First-principles data

When CeK3S8Tm3 in R-3m is calculated with r2SCAN+rVV10 shifted to the HSE06 gap, the refractive index at long wavelengths is 2.16, the electronic permittivity is 4.67, the refractive index at 589 nm is 2.29, the birefringence at long wavelengths is 0.173, the birefringence at 589 nm is 0.243 and the onset of direct absorption at 1 per μm is 2.89 eV.
When MgS4Zn3 in I-42m is calculated with r2SCAN shifted to the HSE06 gap, the refractive index at long wavelengths is 2.20, the electronic permittivity is 4.85, the refractive index at 589 nm is 2.28, the birefringence at long wavelengths is 0.000, the birefringence at 589 nm is 0.000 and the Abbe number is 21.
We ran r2SCAN+rVV10 shifted to the HSE06 gap on Ag3F8Sb in C222 and found that its refractive index at long wavelengths is 1.60, its electronic permittivity is 2.54, its refractive index at 589 nm is 1.62, its birefringence at long wavelengths is 0.040, its birefringence at 589 nm is 0.040 and its Abbe number is 26.
When C12H8CuN4O2 in P-1 is calculated with r2SCAN+rVV10 shifted to the HSE06 gap, the refractive index at long wavelengths is 1.84, the electronic permittivity is 3.37, the refractive index at 589 nm is 1.90, the birefringence at long wavelengths is 0.495, the birefringence at 589 nm is 0.545 and the Abbe number is 18.
When O6PuU2 in Immm is calculated with r2SCAN+U shifted to the HSE06 gap, the refractive index at long wavelengths is 2.94, the electronic permittivity is 8.65, the refractive index at 589 nm is 2.20, the birefringence at long wavelengths is 0.675, the birefringence at 589 nm is 0.862 and the onset of direct absorption at 1 per μm is 1.01 eV.
When C6H5N3 in P2_1/m is calculated with r2SCAN+rVV10 shifted to the HSE06 gap, the refractive index at long wavelengths is 1.88, the electronic permittivity is 3.53, the refractive index at 589 nm is 1.96, the birefringence at long wavelengths is 0.784, the birefringence at 589 nm is 0.904 and the Abbe number is 15.
When Bi2CaO4 in R3m is calculated with r2SCAN shifted to the HSE06 gap, the refractive index at long wavelengths is 2.32, the electronic permittivity is 5.36, the refractive index at 589 nm is 2.46, the birefringence at long wavelengths is 0.014, the birefringence at 589 nm is 0.010 and the onset of direct absorption at 1 per μm is 2.94 eV.
We ran r2SCAN shifted to the HSE06 gap + spin-orbit coupling on Rb2KAu3Bi2 in R-3m and found that its refractive index at long wavelengths is 3.27, its electronic permittivity is 10.7, its refractive index at 589 nm is 4.28, its birefringence at long wavelengths is 0.041, its birefringence at 589 nm is 0.423 and its onset of direct absorption at 1 per μm is 1.30 eV.
When RbRa2Ni2F9 in R3m is calculated with r2SCAN+U shifted to the HSE06 gap, the refractive index at long wavelengths is 1.58, the electronic permittivity is 2.50, the refractive index at 589 nm is 1.59, the birefringence at long wavelengths is 0.005, the birefringence at 589 nm is 0.005 and the Abbe number is 82.
We ran r2SCAN+U shifted to the HSE06 gap on FeMg2Nb2O8 in C2/c and found that its refractive index at long wavelengths is 2.11, its electronic permittivity is 4.46, its refractive index at 589 nm is 2.18, its birefringence at long wavelengths is 0.070, its birefringence at 589 nm is 0.074 and its onset of direct absorption at 1 per μm is 2.94 eV.
We ran r2SCAN shifted to the HSE06 gap on As2CaF13H in P2_1/c and found that its refractive index at long wavelengths is 1.39, its electronic permittivity is 1.92, its refractive index at 589 nm is 1.39, its birefringence at long wavelengths is 0.016, its birefringence at 589 nm is 0.017 and its Abbe number is 100.
We ran r2SCAN+rVV10 shifted to the HSE06 gap on Ba4OI6 in P63mc and found that its refractive index at long wavelengths is 1.99, its electronic permittivity is 3.95, its refractive index at 589 nm is 2.04, its birefringence at long wavelengths is 0.008, its birefringence at 589 nm is 0.009 and its Abbe number is 25.
We ran r2SCAN+rVV10 shifted to the HSE06 gap on C14H18Cl2N2Pt in P21/c and found that its refractive index at long wavelengths is 1.82, its electronic permittivity is 3.30, its refractive index at 589 nm is 1.86, its birefringence at long wavelengths is 0.273, its birefringence at 589 nm is 0.315 and its Abbe number is 24.
We ran r2SCAN+rVV10 shifted to the HSE06 gap on Pb2SeTe in R-3m and found that its refractive index at long wavelengths is 4.39, its electronic permittivity is 19.3, its refractive index at 589 nm is 6.77, its birefringence at long wavelengths is 0.026, its birefringence at 589 nm is 0.242 and its onset of direct absorption at 1 per μm is 1.21 eV.
When wolframite-type MgMoO4 in P2/c is calculated with r2SCAN shifted to the HSE06 gap, the refractive index at long wavelengths is 2.23, the electronic permittivity is 4.99, the refractive index at 589 nm is 2.32, the birefringence at long wavelengths is 0.159, the birefringence at 589 nm is 0.183 and the Abbe number is 19. In the lab, MgMoO4 (C2/m) shows a refractive index of 1.82 (powder, at 589 nm, least principal value, grain immersion in white light).
We ran r2SCAN+rVV10 shifted to the HSE06 gap on Br4KOTa in C2 and found that its refractive index at long wavelengths is 2.07, its electronic permittivity is 4.30, its refractive index at 589 nm is 2.19, its birefringence at long wavelengths is 0.146, its birefringence at 589 nm is 0.199 and its Abbe number is 11.
We ran r2SCAN+rVV10 shifted to the HSE06 gap on BaGaGeNSr in P2_1/m and found that its refractive index at long wavelengths is 3.45, its electronic permittivity is 11.9, its refractive index at 589 nm is 3.32, its birefringence at long wavelengths is 0.914, its birefringence at 589 nm is 0.427 and its onset of direct absorption at 1 per μm is 1.01 eV.
When MnS3Ti in R-3 is calculated with r2SCAN shifted to the HSE06 gap, the refractive index at long wavelengths is 3.71, the electronic permittivity is 13.7, the refractive index at 589 nm is 4.52, the birefringence at long wavelengths is 0.142, the birefringence at 589 nm is 0.216 and the onset of direct absorption at 1 per μm is 1.54 eV.
When U(BH4)4 in Cmcm is calculated with r2SCAN+rVV10 shifted to the HSE06 gap, the refractive index at long wavelengths is 1.77, the electronic permittivity is 3.14, the refractive index at 589 nm is 1.82, the birefringence at long wavelengths is 0.042, the birefringence at 589 nm is 0.055 and the Abbe number is 19.
When Cs2Mo2O7 in C2/m is calculated with r2SCAN+rVV10 shifted to the HSE06 gap, the refractive index at long wavelengths is 1.78, the electronic permittivity is 3.18, the refractive index at 589 nm is 1.82, the birefringence at long wavelengths is 0.115, the birefringence at 589 nm is 0.124 and the Abbe number is 31.
We ran r2SCAN+U shifted to the HSE06 gap on FrMo3O8 in P-3m1 and found that its refractive index at long wavelengths is 2.03, its electronic permittivity is 4.13, its refractive index at 589 nm is 2.24, its birefringence at long wavelengths is 0.045, its birefringence at 589 nm is 0.157 and its onset of direct absorption at 1 per μm is 2.41 eV.
When K2O7RaTa2 in I4/mmm is calculated with r2SCAN shifted to the HSE06 gap, the refractive index at long wavelengths is 1.98, the electronic permittivity is 3.90, the refractive index at 589 nm is 2.02, the birefringence at long wavelengths is 0.039, the birefringence at 589 nm is 0.038 and the Abbe number is 31.
We ran r2SCAN shifted to the HSE06 gap on Lu4N2S3 in C2/m and found that its refractive index at long wavelengths is 2.44, its electronic permittivity is 5.95, its refractive index at 589 nm is 2.56, its birefringence at long wavelengths is 0.060, its birefringence at 589 nm is 0.079 and its onset of direct absorption at 1 per μm is 3.36 eV.
When SSeSr2 in R-3m is calculated with r2SCAN+rVV10 shifted to the HSE06 gap, the refractive index at long wavelengths is 2.12, the electronic permittivity is 4.51, the refractive index at 589 nm is 2.21, the birefringence at long wavelengths is 0.002, the birefringence at 589 nm is 0.001 and the Abbe number is 17.